Compound  Space group  Case  experiment  Theory  Remark  Result
MgSiAs<sub>2</sub> (magnesium silicon arsenide)  P4<sub>1</sub>2<sub>1</sub>2  -  MgSiAs2 (I-42d): band gap 1.83 eV  HSE  -  calculated minimum vertical gap between the valence and conduction bands 2.10 eV
Mg<sub>3</sub>Ni<sub>20</sub>B<sub>6</sub>  Fm-3m  (110) facet, nonmagnetic calculation  -  GGA-PBEsol  -  surface energy σ 2.48 J m⁻²
AgTeS<sub>2</sub>  Pmn2<sub>1</sub>  -  -  r²SCAN+rVV10  metallic, and in good metals electrons carry most of the heat  K/μ 2.26; P-wave velocity V<sub>P</sub> 3.20 km/s; transverse acoustic velocity 1.69 km/s; average speed of sound 1.89 km/s; Θ<sub>D</sub> 195 K; amorphous limit of the lattice thermal conductivity 0.44 W m⁻¹ K⁻¹
Rh<sub>2</sub>ZnGa  P4/mmm  -  -  r²SCAN  -  optical absorption per unit volume of a small spherical particle in water between 400 and 700 nm 17 μm²/μm³; optical absorption per unit volume of a small spherical particle in water between 700 and 1350 nm 7.9 μm²/μm³
Al<sub>4</sub>SiO<sub>8</sub>  C2/m  aluminum vacancy defect (Vac<sub>Al</sub>), site multiplicity 4, Wyckoff letter i, coordinates 0.46, 0, 0.28  -  HSE  -  E(-2/-3) - E<sub>VBM</sub> 2.62 eV; E<sub>CBM</sub> - E(-2/-3) 4.01 eV
Ca<sub>2</sub>AuSn  Fm-3m  -  -  r²SCAN  -  calcium 3d density of states at the Fermi energy per eV per calcium atom 0.31; gold 5d density of states at the Fermi energy per eV per gold atom 0.099; tin 5s density of states at the Fermi energy per eV per tin atom 0.014; tin 5p density of states at the Fermi energy per eV per tin atom 0.85
ZnAl<sub>2</sub>Se<sub>4</sub>(100) (I-4)/GaP(100) (F-43m)  -  -  -  r²SCAN+rVV10 with HSE06 band edges  -  hole barrier from ZnAl<sub>2</sub>Se<sub>4</sub> into GaP -1.74 eV; electron barrier from GaP into ZnAl<sub>2</sub>Se<sub>4</sub> -0.723 eV
NaYbP<sub>2</sub>S<sub>6</sub>  P-1  -  -  r²SCAN+D3  -  volume per atom 21.8 Å³/atom
melt-quenched amorphous zirconium-oxygen (33.3 at.% Zr and 66.7 at.% O)  -  selenium substituting for oxygen (Se<sub>O</sub>)  -  HSE  this method missed its lab check; a learned potential made the glass; only 3 of 6 sites gave a value  trap level σ over sites (vertical transition -1 → 0, energies from E<sub>v</sub>) 0.58 eV
SrF<sub>3</sub>  P2<sub>1</sub>/m  -  -  r²SCAN  -  effective mass of holes at 15° to the a-axis 4.6 m₀; m<sub>h</sub>* (15° from c*) 9.4 m₀; m<sub>h</sub>* (∥ b) 9.7 m₀
defect chalcopyrite mercury gallium selenide  -  -  -  revTPSS  -  volume per atom 26.1 Å³/atom
MgHF<sub>3</sub>  P2<sub>1</sub>/m  -  -  r²SCAN+rVV10  -  energy above the convex hull 54 meV per atom; cohesive energy (E<sub>coh</sub>) 4.30 eV/atom; density 2.72 g/cm³